[GW (G0W0@PBE)] B3 aluminum arsenide, biaxially strained by +1.6% in the (111) plane, cell otherwise fixed: computed bandgap energy = 2.0 eV; vs observed: unstrained AlAs (zincblende, F-43m): band gap 2.15 eV (300 K, indirect, excitonic gap, photoluminescence)
[HSEsol] Al2MgSe4 in P-3m1: computed bandgap energy = 0.2 eV
[HSE] Nb4VSe8 in P63/mmc, at 8 GPa: computed bandgap energy = 0.0 eV
[LDA] rock-salt SrS in Fm-3m: computed bandgap energy = 2.2 eV; vs observed: band gap 4.1 eV
[GW (G0W0@PBE)] tetragonal zirconia, biaxially strained by +3% in the (001) plane, cell otherwise fixed: computed bandgap energy = 5.0 eV; vs observed: unstrained ZrO2 (tetragonal, P42/nmc): band gap 5.8 eV
[HSE] Ca3GeSe4 in Pmn21: computed bandgap energy = 1.5 eV
[r2SCAN+rVV10] GaRuO4 in I41md: computed bandgap energy = 0.1 eV
[HSE] BeB2C2 in Pbcn: computed bandgap energy = 2.2 eV
[HSE] Ac2HAsO2 in P3m1: computed bandgap energy = 1.3 eV
[DD-r2SCANH] CaB3C4N in Pmm2: computed bandgap energy = 1.9 eV
[r2SCAN+rVV10] CuLi3Br3Cl in P3m1: computed bandgap energy = 2.1 eV
[GGA-PBE] EuOHCl in P3m1: computed bandgap energy = 0.2 eV
[PBE+D3] copper diphosphide (CuP2) in P21/c, (001) slab, 13.9 Å slab (remark: doubtful: the gap is so narrow that the bands may be crossed or inverted): computed bandgap energy = 0.1 eV; vs observed: bulk CuP2 (P21/c): band gap 1.55 eV (optical absorption edge at room temperature)
[PBE0] Ti2PdPtGeSi in Pmm2: computed bandgap energy = 1.9 eV
[r2SCAN+rVV10] InScBr6 in R3: computed bandgap energy = 3.0 eV
[r2SCAN+rVV10] SnSrSe2 in C2/c: computed bandgap energy = 0.9 eV
[PBE0] zinc-blende cadmium sulfide, biaxially strained by +2% in the (111) plane, cell otherwise fixed: computed bandgap energy = 2.7 eV; vs observed: unstrained CdS (sphalerite, F-43m): band gap 2.42 eV (298 K)
[GGA-PBEsol] NbTaC in P-3m1, (2+2) SL: computed bandgap energy = 0.0 eV
[r²SCAN] NbRaO3 in R-3m: computed bandgap energy = 0.0 eV
[PBE0] rock-salt PbTe in Fm-3m: computed bandgap energy = 1.6 eV; vs observed: band gap 0.31 eV (direct)
[PBE0@PBE] rock-salt sodium fluoride, -1% strain applied along the [110] axis: computed bandgap energy = 9.3 eV; vs observed: unstrained NaF (Fm-3m): band gap 11.5 eV (approximate value)
[r2SCAN+SOC] ScTaC2 in R-3m, (11-20) surface, 4.8 Å film: computed bandgap energy = 0.0 eV
[HSE06@PBE] BAl2As3 in P3m1: computed bandgap energy = 1.2 eV
[r²SCAN] Pb3Cs2S4 in R3: computed bandgap energy = 2.4 eV